| crystal | space group | system | functional | remark | result | expt. |
|---|---|---|---|---|---|---|
| trigonal TiMoNi2Zn2 | P-3m1 | - | HSEsol+SOC | - | cell volume per atom 13 Å^3/atom | - |
| rhombohedral KTlI2 | R-3m | - | HSE06 | - | calculated VBM–CBM gap 3.8 eV | - |
| tetragonal La2Pt2Au | P4/mbm | - | r2SCAN | - | L* 72; a* (CIELAB colour) 6; color parameter b* -1; C* 6 | - |
| tetragonal Ca3Ag2Zn | P4/mmm | - | r2SCAN | - | imaginary part of the dielectric constant due to interband transitions at 0.5 eV 30; imaginary part of the dielectric constant due to interband transitions at 0.75 eV 13; imaginary part of the dielectric constant due to interband transitions at 1 eV 6.2; imaginary part of the dielectric constant due to interband transitions at 1.25 eV 3.7; imaginary part of the dielectric constant due to interband transitions at 1.5 eV 5.6; imaginary part of the dielectric constant due to interband transitions at 2 eV 5.4 | - |
| orthorhombic SrMgCu2 | Pmmn | - | r2SCAN | - | product of resistivity and electron mean free path along the least favourable axis 29.1 ×10⁻¹⁶ Ω m² | - |
| tetragonal DyPt2Si2 (100) surface | P4/nmm | - | r2SCAN | - | workfunction 4.3 eV | - |
| Ni2PdSe6 | C2/m | - | r2SCAN+rVV10 | - | volume-specific absorption cross-section σ_abs/V of a small sphere in H₂O (400–700 nm) 17 μm²/μm³; volume-specific absorption cross-section σ_abs/V of a small sphere in H₂O (700–1350 nm) 4.3 μm²/μm³ | - |
| HfTiCN | R3m | - | r2SCAN | - | elastic shear modulus 195 GPa; modulus of elasticity in tension 470 GPa; transverse contraction ratio 0.20; mass per unit volume 9.55 g/cc; inverse volume compressibility 264 GPa; elastic anisotropy index Aᵁ 0.00 | HfTiCN (alloy, Fm-3m): Poisson's ratio = 0.21 (sound velocity) |
| cubic Rb3TeH | Pm-3m | - | r2SCAN | - | frequency of the lowest Γ-point optical mode (negative values denote imaginary frequencies) 40.70 cm-1; ε∞ (isotropic average) 3.583; directionally averaged long-wavelength refractive index 1.893; Δn (ne − no) 0.000 | - |
| C12H16N2O5 | P-1 | - | r2SCAN+rVV10 | - | calculated VBM–CBM gap 3.2 eV | - |
| triclinic Ta8MnMo | P-1 | at 5 GPa | PBEsol | - | frequency of the lowest Γ-point optical mode (negative values denote imaginary frequencies) 111.9 cm-1 | - |
| tetragonal ordered ZnSe0.5S0.5 | P-4m2 | - | r2SCAN | - | B/G 2.19; longitudinal speed of sound 4.92 km s⁻¹; transverse sound velocity 2.62 km s⁻¹; mean sound speed 2.93 km s⁻¹; Debye temperature (ΘD) 316 K; minimum lattice thermal conductivity κ_min 0.74 W m-1 K-1 | - |
| amorphous In–Sn–W–Mg–O (25.8 at.% In, 7.1 at.% Sn, 2.6 at.% W, 1.9 at.% Mg and 62.6 at.% O) | - | - | r2SCAN+rVV10 | a learned potential made the glass | electronic dielectric constant 4.31; zero-frequency dielectric constant 14.9 | - |
| orthorhombic AlB2PAs2 | Imm2 | +2.4% uniaxial strain parallel to [010] | PBEsol | - | strain-induced change in total energy 5.732 meV/atom; stress along the uniaxial loading direction (positive for tension) 4.871 GPa | - |
| monoclinic Ag3InGa2Te6 | C2 | - | PBEsol | - | polycrystalline shear modulus in the Voigt-Reuss-Hill approximation 15.11 GPa; aggregate Young's modulus Y (VRH) 40.97 GPa; frequency of the highest optical mode at Γ in the computed cell 207.6 cm-1; AgGaTe2–AgInTe2 mixing energy (P-4m2 endmembers as reference) -0.932 meV/atom; Voigt-Reuss-Hill Poisson ratio ν_VRH 0.356; polycrystalline longitudinal elastic wave velocity vl 3.348 km s⁻¹ | - |
| monoclinic C7H8CdN4O5S | P2_1 | - | r2SCAN+rVV10 | - | calculated VBM–CBM gap 3.7 eV | - |
| rhombohedral PtCuAu2 | R3m | - | r2SCAN | - | plasma frequency 7.16 eV; root mean square (RMS) electron velocity on the Fermi surface 9.22 ×10⁵ m/s; ρ0 × λ 9.04 ×10⁻¹⁶ Ω m²; minimum plasma frequency 6.26 eV; max. plasma freq. 7.58 eV; ρλ product along the best axis 7.89 ×10⁻¹⁶ Ω m² | - |
| Ag4Au2TaNbSe8 | P-4m2 | - | r2SCAN | - | mass per unit volume 6.130 g/cc; mean NN distance 2.532 Å; a 8.832 Å; lattice parameter c 6.012 Å; average nearest-neighbor distance around Se (CN = 4) 2.582 Å | - |
| monoclinic magnesium metaphosphate | C2/c | O vacancy (V_O), 8f site at (0.03, 0.38, 0.4), most favorable growth conditions for the defect | r2SCAN with HSE06 band edges | further charges may be stable | formation energy (charge +2, Fermi level at VBM) -2.35 eV; formation energy (charge +1, Fermi level at VBM) -1.02 eV; formation energy (charge 0, Fermi level at VBM) 1.01 eV | - |
| monoclinic Cu2CdSnTeSe3 | Cm | holes | r2SCAN with spin–orbit coupling | The undoped crystal's own electrons and holes change the coefficient by 10 μV/K or more up to 10¹⁹ per cm³ at 300 K, up to 10²⁰ at 600 K and up to 10²⁰ at 900 K, and the second set's often at heavier doping and lower temperature too. Those values, of which some even have their sign reversed, hang on the gap, and on giving electrons and holes the same relaxation time. r2SCAN usually makes a gap too narrow. HSE06 gives these bands a gap of 0.53 eV | highest power factor normalised by the relaxation time at 300 K with a Seebeck coefficient of magnitude no less than 100 microvolts per K 6.6 ×10¹⁰ W/(m K² s) | - |
| triclinic MnCr2Se4 | P-1 | neutral Se interstitial (Se_i), 28-atom supercell, elemental reference states | MACE-MPA-0 (machine-learned potential) | doubtful | formation energy E_f 2.3 eV | - |
| orthorhombic SrPbHf2O6 | Imm2 | -2% uniaxial strain parallel to [001] | r2SCAN | without LO-TO splitting | highest optical phonon frequency at Γ 821 cm-1 | - |
| CrB-type zirconium monosilicide | - | - | derived from the RPA on the volume (on r2SCAN's orbitals) | - | RPA mass density 5.67 g/cc | ZrSi (orthorhombic): density = 5.66 g/cm³ |
| monoclinic C16H20N2O | C2 | - | r2SCAN+rVV10 | - | cell volume per atom 9 Å^3/atom | - |
| tetragonal Ru4ZnGa2Sn (100) surface | P4/mmm | - | r2SCAN+rVV10 | - | surface energy γ 2.0 J m-2 | - |
| monoclinic K2Zr3Cl9 | C2/m | - | r2SCAN+rVV10 | - | average partial charge on potassium by Bader partitioning 0.88 e; average partial charge on zirconium by Bader partitioning 1.59 e; average partial charge on chlorine by Bader partitioning -0.72 e | - |
| amorphous GeTeSe (atomic ratio Ge:Te:Se = 24:26:50) | - | - | r2SCAN+rVV10 | a learned potential made the glass | dens. 4.56 g/cc | - |
| orthorhombic barium yttrium oxide | Pnma | Ba antisite on the Y site (Ba_Y), crystallographic site 4c, frac. coords. [0.07, 0.25, 0.39] | HSE06 | further charges may be stable | full width at half maximum of the emission band at 300 K for electron capture at charge 0 0.57 eV | - |
| C18H16N2O6 | P-1 | - | r2SCAN+rVV10 | - | average partial charge on carbon by Bader partitioning 0.36 e; average partial charge on hydrogen by Bader partitioning 0.23 e; average partial charge on oxygen by Bader partitioning -1.24 e; average partial charge on nitrogen by Bader partitioning -1.31 e | - |
| hexagonal Y6MnTe2 | P-62m | - | r2SCAN+rVV10 | - | electric field gradient (EFG) Vzz at manganese nuclei 2.60 ×10²¹ V/m²; (Vxx − Vyy)/Vzz at the Mn site 0.00; Mn quadrupolar coupling constant CQ (absolute value) 20.8 MHz; highest nuclear quadrupole resonance frequency of manganese 6.23 MHz; electric field gradient (EFG) Vzz at tellurium nuclei -4.18 ×10²¹ V/m²; (Vxx − Vyy)/Vzz at the Te site 0.00 | - |
| tetragonal Mn4Co3Ni | P4/mmm | - | r2SCAN | - | a 2.858 Å; lattice parameter c 11.47 Å; mass per unit volume 8.073 g/cc; mean NN distance 2.472 Å; minimum atomic pair distance r_min 2.465 Å | - |
| monoclinic Sc4Pt3Cu | Pm | - | r2SCAN | - | ħω_p (intraband, unscreened) 3.37 eV; lowest of the three principal unscreened plasma energies 2.58 eV; ħω of the lowest plasmon 12.00 eV; absorptance averaged over the solar spectrum in the opaque limit 43 %; daylight transmittance of a 10 nm film 31 %; width of the hyperbolic region 0.00 eV | - |